InMg2Ca6 (P-3m1, #164) / r²SCAN / density 2.19 g/cm³
C8H7BrO2 (P-1, #2) / r2SCAN+D3(BJ) / lattice constant a 7.075 Å / lattice constant b 7.653 Å / lattice constant c 7.765 Å / density 1.907 g/cm³ / mean distance to the nearest neighbour 1.186 Å / shortest distance from C to its first shell of neighbours 1.081 Å; vs experiment: a = 7.11, b = 7.747, c = 7.835 Å (single crystal, 173 K, single-crystal X-ray diffraction, on the paper's own axes)